BiSbSe3 (Pnma, No. 62) / r2SCAN+rVV10 / 50 K vibrational entropy 43.0 J/(mol K) / 100 K vibrational entropy 100.5 J/(mol K) / 200 K vibrational entropy 177.0 J/(mol K) / 298 K vibrational entropy 225.0 J/(mol K) / 600 K vibrational entropy 311.0 J/(mol K) / 1000 K vibrational entropy 374.0 J/(mol K)
CaPdTe (P63mc) / r²SCAN / energy above the ground-state hull 79 meV per atom / cohesive energy 4.02 eV atom⁻¹ / total DOS at the Fermi energy 0.004 per eV per atom / unenhanced Sommerfeld coefficient γ 0.027 mJ/(mol K²) / crystallographic density Dx 6.30 g/cm³ / formation energy per atom including spin-orbit coupling -1.194 eV atom⁻¹
BaGdO2 (R-3m, No. 166) / r²SCAN / heat capacity at constant volume (50 K) 24.0 J/(mol K) / heat capacity at constant volume (100 K) 51.2 J/(mol K) / heat capacity at constant volume (200 K) 79.6 J/(mol K) / heat capacity at constant volume (298 K) 89.6 J/(mol K) / heat capacity at constant volume (600 K) 97.2 J/(mol K) / heat capacity at constant volume (1000 K) 98.8 J/(mol K)
TiCu2Al (P4/mmm, No. 123), P4/mmm order with 33% unlike pairs / PBEsol+DMFT / γ 11.940 mJ/(mol K²)
Sc3RhGa5 (P-62m) / r²SCAN / energy above the ground-state hull 0.0 meV per atom / cohesive energy 4.34 eV atom⁻¹ / total DOS at the Fermi energy 0.28 per eV per atom / unenhanced Sommerfeld coefficient γ 6.03 mJ/(mol K²) / crystallographic density Dx 6.27 g/cm³
YVB4 (P6/mmm, No. 191) / PET-OMAD-S (machine-learned potential) / S(298.15 K) 75.00 J/(mol K)
CdPdRh2O6 (Cmmm) / r²SCAN / energy above the ground-state hull 0.0 meV per atom / cohesive energy 4.26 eV atom⁻¹ / total DOS at the Fermi energy 0.44 per eV per atom / unenhanced Sommerfeld coefficient γ 10.5 mJ/(mol K²) / crystallographic density Dx 7.59 g/cm³
Sr2Pd3Al9 (C2/c, No. 15) / r²SCAN / energy above the ground-state hull 3 meV per atom / cohesive energy 4.04 eV atom⁻¹ / total DOS at the Fermi energy 0.18 per eV per atom / unenhanced Sommerfeld coefficient γ 5.9 mJ/(mol K²) / crystallographic density Dx 4.86 g/cm³
Zn3BeS4 (I-42m, No. 121) / r²SCAN / 50 K vibrational entropy 16.8 J/(mol K) / 100 K vibrational entropy 57.6 J/(mol K) / 200 K vibrational entropy 140.0 J/(mol K) / 298 K vibrational entropy 204.0 J/(mol K) / 600 K vibrational entropy 332.0 J/(mol K) / 1000 K vibrational entropy 432.0 J/(mol K)
Ag7Zn5 (C2/m) / r²SCAN / energy above the ground-state hull 21 meV per atom / cohesive energy 2.31 eV atom⁻¹ / total DOS at the Fermi energy 0.25 per eV per atom / unenhanced Sommerfeld coefficient γ 7.1 mJ/(mol K²) / crystallographic density Dx 9.43 g/cm³
HfTaMnFe (F-43m) / r²SCAN / energy above the ground-state hull 95 meV per atom / cohesive energy 5.63 eV atom⁻¹ / total DOS at the Fermi energy 0.21 per eV per atom / unenhanced Sommerfeld coefficient γ 1.92 mJ/(mol K²) / crystallographic density Dx 13.35 g/cm³ / formation energy per atom including spin-orbit coupling -0.089 eV atom⁻¹
Ba2Ca3Si4 (C2/m, No. 12) / r²SCAN / energy above the ground-state hull 105 meV per atom / cohesive energy 3.68 eV atom⁻¹ / total DOS at the Fermi energy 0.31 per eV per atom / unenhanced Sommerfeld coefficient γ 6.66 mJ/(mol K²) / crystallographic density Dx 3.16 g/cm³
C49-titanium disilicide / r²SCAN / λe-ph 0.20 / Σλ_ν/λ for the three lowest phonon branches (ν = 1–3) 21 % / SC transition temperature (Tc) 0.00 K / anisotropic superconducting transition temperature 0.00 K / phonon-enhanced Sommerfeld coefficient 2.1 mJ/(K² mol of formula units) / sum of the spin-up and spin-down DOS at the Fermi energy 0.25 per eV per atom; vs experimental value: TiSi2 (Fddd): Sommerfeld coefficient = 3.36 mJ/(mol K²) (from 1.6 to 22 K, from the heat capacity, on a single crystal)
VAg2Au8 (P-1, No. 2) / r²SCAN / energy above the ground-state hull 32 meV per atom / cohesive energy 3.49 eV atom⁻¹ / total DOS at the Fermi energy 0.33 per eV per atom / unenhanced Sommerfeld coefficient γ 8.7 mJ/(mol K²) / crystallographic density Dx 16.08 g/cm³ / formation energy per atom including spin-orbit coupling -0.060 eV atom⁻¹
cadmium diarsenide (CdAs2) (I4_122, No. 98) / r²SCAN / orientation-averaged linear thermal expansion coefficient αL(300 K) 9.152 ppm/K / Grüneisen parameter at room temperature 0.775 / heat capacity at constant pressure (300 K) 71.79 J/(mol K) / S(298.15 K) 117.12 J/(mol K)
Zn2NiPaO6 (C2/c) / r2SCAN+U / energy above the ground-state hull 108 meV per atom / total DOS at the Fermi energy 0.06 per eV per atom / unenhanced Sommerfeld coefficient γ 1.4 mJ/(mol K²) / crystallographic density Dx 7.02 g/cm³ / formation energy per atom including spin-orbit coupling -2.229 eV atom⁻¹
CoSeS (P2_13, No. 198) / PBEsol+DMFT / γ 11.106 mJ/(mol K²)
Sc6MnRu5 (Immm, No. 71) / r²SCAN / energy above the ground-state hull 0.0 meV per atom / cohesive energy 5.44 eV atom⁻¹ / total DOS at the Fermi energy 0.61 per eV per atom / unenhanced Sommerfeld coefficient γ 17.2 mJ/(mol K²) / crystallographic density Dx 6.89 g/cm³
Y2Co(SO4)2(TeO3)2 (P-1, No. 2) / r2SCAN+U / heat capacity at constant volume (50 K) 76 J/(mol K) / heat capacity at constant volume (100 K) 176 J/(mol K) / heat capacity at constant volume (200 K) 298 J/(mol K) / heat capacity at constant volume (298 K) 370 J/(mol K) / heat capacity at constant volume (600 K) 464 J/(mol K) / heat capacity at constant volume (1000 K) 500 J/(mol K)
BaZn2SnBi (P4/nmm) / r2SCAN+rVV10 / energy above the ground-state hull 25 meV per atom / cohesive energy 2.80 eV atom⁻¹ / total DOS at the Fermi energy 0.25 per eV per atom / unenhanced Sommerfeld coefficient γ 3.00 mJ/(mol K²) / crystallographic density Dx 7.45 g/cm³ / formation energy per atom including spin-orbit coupling -0.465 eV atom⁻¹
ordered RbSe1.25S0.75 (C2/m, No. 12) / r2SCAN+rVV10 / energy above the ground-state hull 117 meV per atom / cohesive energy 2.88 eV atom⁻¹ / total DOS at the Fermi energy 0.28 per eV per atom / unenhanced Sommerfeld coefficient γ 1.98 mJ/(mol K²) / crystallographic density Dx 3.44 g/cm³
BaIn2(P2O7)2 (C2/c) / r²SCAN / 50 K vibrational entropy 36 J/(mol K) / 100 K vibrational entropy 113 J/(mol K) / 200 K vibrational entropy 260 J/(mol K) / 298 K vibrational entropy 382 J/(mol K) / 600 K vibrational entropy 664 J/(mol K) / 1000 K vibrational entropy 905 J/(mol K)
LuCuO3 (Pm-3m), on the lattice of LaCuO3 / PBEsol+DMFT / γ 3.440 mJ/(mol K²)
K2Ni2PuS4 (C2/m) / r²SCAN / energy above the ground-state hull 33 meV per atom / cohesive energy 4.18 eV atom⁻¹ / total DOS at the Fermi energy 0.45 per eV per atom / unenhanced Sommerfeld coefficient γ 9.54 mJ/(mol K²) / crystallographic density Dx 4.74 g/cm³ / formation energy per atom including spin-orbit coupling -1.286 eV atom⁻¹
BaSr2Cu3O6 (P4/mmm) / r²SCAN / energy above the ground-state hull 94 meV per atom / cohesive energy 4.68 eV atom⁻¹ / total DOS at the Fermi energy 0.52 per eV per atom / unenhanced Sommerfeld coefficient γ 14.6 mJ/(mol K²) / crystallographic density Dx 5.58 g/cm³
Cu3Si (I4/mmm) / r²SCAN / 50 K vibrational entropy 8.4 J/(mol K) / 100 K vibrational entropy 35.2 J/(mol K) / 200 K vibrational entropy 85.6 J/(mol K) / 298 K vibrational entropy 121.2 J/(mol K) / 600 K vibrational entropy 188.0 J/(mol K) / 1000 K vibrational entropy 238.4 J/(mol K)
Y3Rh2Au3 (10-10) surface (P-62m, No. 189), 6.2 Å film / PBEsol+DMFT / γ 10.528 mJ/(mol K²)
SrScNi2Ga2 (P-3m1) / PBEsol+DMFT / γ 12.846 mJ/(mol K²)
Ta2NbW2Mo4 (C2/m, No. 12) / r²SCAN / energy above the ground-state hull 16 meV per atom / cohesive energy 6.89 eV atom⁻¹ / total DOS at the Fermi energy 0.41 per eV per atom / unenhanced Sommerfeld coefficient γ 8.82 mJ/(mol K²) / crystallographic density Dx 13.58 g/cm³ / formation energy per atom including spin-orbit coupling -0.135 eV atom⁻¹
Cr2TiO4 (I4_1/amd, No. 141) / r2SCAN+U / 50 K vibrational entropy 10.5 J/(mol K) / 100 K vibrational entropy 36.4 J/(mol K) / 200 K vibrational entropy 92.4 J/(mol K) / 298 K vibrational entropy 140.7 J/(mol K) / 600 K vibrational entropy 245.0 J/(mol K) / 1000 K vibrational entropy 329.7 J/(mol K)
BaPdIn2Sn (I4mm, No. 107) / r²SCAN / energy above the ground-state hull 0.0 meV per atom / cohesive energy 3.51 eV atom⁻¹ / total DOS at the Fermi energy 0.41 per eV per atom / unenhanced Sommerfeld coefficient γ 4.80 mJ/(mol K²) / crystallographic density Dx 7.24 g/cm³ / formation energy per atom including spin-orbit coupling -0.672 eV atom⁻¹
IrCo2Al, (110) film, about 7 Å thick, with Ga for the outermost Al / PBEsol+DMFT / γ 20.672 mJ/(mol K²)